## NaCl-type titanium monoboride
DFT (LDA) results
C44: 45.44 GPa
Poisson's ratio (Hill): 0.307
polycrystalline P-wave velocity: 8.414 km/s
transverse acoustic velocity vT in polycrystalline form: 4.442 km/s
ΘD (elastic): 663.5 K
experiment: TiB (Pnma): Debye temperature 662 K (calorimetric, traces of TiB2, low-temperature specific heat)

## BiNbO4 in C2/c
r2SCAN+D4 results
average volume per atom: 13 Å³/atom
experiment: BiNbO4 (P-1): volume 13.55 Å³/atom (diffraction)

## Mg2NiO2(BO3) in Pbam
r2SCAN+U results
average volume per atom: 9 Å³/atom

## Pa4VS5 in R-3m, No. 166
DFT-r2SCAN results
bulk elastic modulus: 114 GPa

## Au2S in Pn-3m, +2% biaxial strain in the (001) plane
PBEsol+D3 results
average volume per atom: 23 Å³/atom
experiment: unstrained Au2S (Pn-3m): volume 21.09 Å³/atom (diffraction)

## WMoTe4 in C2/m, sheet, 1 layer
SCAN results
calculated bandgap energy: 1.2 eV

## Nb2Os in I4/mmm, No. 139
DFT-r2SCAN results
modulus of rigidity: 88.4 GPa
Young's modulus: 237 GPa

## Li2MgSnTe4 in I-4, No. 82
r2SCAN+rVV10 results
formation energy per atom: -0.8 eV per atom

## BiBr2F in Immm, No. 71
optB86b-vdW results
exfoliation energy (E_exf): 14.6 meV Å⁻²

## Sr2CaH6 in P-3m1, No. 164
r2SCAN+rVV10 results
average volume per atom: 15 Å³/atom

## In in I4/mmm
AM05 results
average volume per atom: 26 Å³/atom
experiment: volume 25.49 Å³/atom (diffraction)

## SrAlSiH in P3m1, No. 156
r2SCAN, for one domain at 0 K results
magnitude of the longitudinal piezoelectric coefficient d33 along c: 8.9 pC/N